PtO2 (R-3m), compare: structure by PBEsol => volume V from the PBE functional revised for solids (PBEsol) 12.74 Å³/atom, PBEsol formation energy -0.536 eV per atom; vs lab value: PtO2 (phase not stated): formation enthalpy = -133.3 kJ/mol
RhIr3B (P3m1), compare: mixture by PBEsol => volume V from the PBE functional revised for solids (PBEsol) 12.50 Å³/atom, PBEsol formation energy -0.106 eV per atom
Al5C3N (P63mc), compare: mixture by PBEsol => volume V from the PBE functional revised for solids (PBEsol) 11.32 Å³/atom, PBEsol formation energy -0.350 eV per atom; vs lab value: volume = 11.22 Å³/atom (diffraction)
LiOH (P4/nmm), compare: structure by PBEsol => volume V from the PBE functional revised for solids (PBEsol) 8.84 Å³/atom, PBEsol formation energy -1.587 eV per atom; vs lab value: volume = 9.08 Å³/atom (diffraction), formation enthalpy = -484.9 kJ/mol (tetragonal, 298 K)
K$_2$S$_9$Si$_4$ (P1), compare: mixture by PBEsol => volume V from the PBE functional revised for solids (PBEsol) 22.82 Å³/atom, PBEsol formation energy -0.827 eV per atom
B$_{16}$Li$_5$NdO$_{28}$ (P1), compare: mixture by PBEsol (remark: 4f levels left out) => volume V from the PBE functional revised for solids (PBEsol) 9.62 Å³/atom, PBEsol formation energy -2.521 eV per atom
Ag$_4$Sb$_2$Sr (R-3m), compare: mixture by PBEsol => volume V from the PBE functional revised for solids (PBEsol) 22.44 Å³/atom, PBEsol formation energy -0.317 eV per atom; vs lab value: volume = 23.19 Å³/atom (295 K, diffraction)
F$_2$O$_3$Ti$_2$ (Cmmm), compare: mixture by PBEsol => volume V from the PBE functional revised for solids (PBEsol) 12.66 Å³/atom, PBEsol formation energy -3.217 eV per atom
HfZr3 (Pm-3m), compare: mixture by PBEsol => volume V from the PBE functional revised for solids (PBEsol) 22.07 Å³/atom, PBEsol formation energy 0.043 eV per atom
Cd$_5$HgLi$_2$Mg$_2$ (Amm2), compare: elements by PBEsol => volume V from the PBE functional revised for solids (PBEsol) 19.29 Å³/atom, PBEsol formation energy -0.214 eV per atom
CuS$_6$Zr$_3$ (R-3), compare: mixture by PBEsol => volume V from the PBE functional revised for solids (PBEsol) 19.26 Å³/atom, PBEsol formation energy -1.425 eV per atom
AsH$_6$LiO$_6$ (R3), compare: mixture by PBEsol => volume V from the PBE functional revised for solids (PBEsol) 7.25 Å³/atom, PBEsol formation energy -1.274 eV per atom